First-principles data

V in Im-3m, at 12 GPa by LDA -> average linear thermal expansion coefficient at 300 K 5.979 ppm/K, Grüneisen constant γ at 300 K 1.359, Cp at 300 K 24.05 J/(mol K), S_298.15 28.13 J/(mol K); vs experiment: V (Im-3m) at ambient pressure: linear thermal expansion coefficient = 8.4 10⁻⁶/K (298 K), Grüneisen parameter = 1.23 (298 K, ultrasonic bulk modulus with handbook expansion and heat capacity), heat capacity = 25.6 J/(mol K) (273 K), standard entropy = 6.915 cal/(mol K) (298.15 K)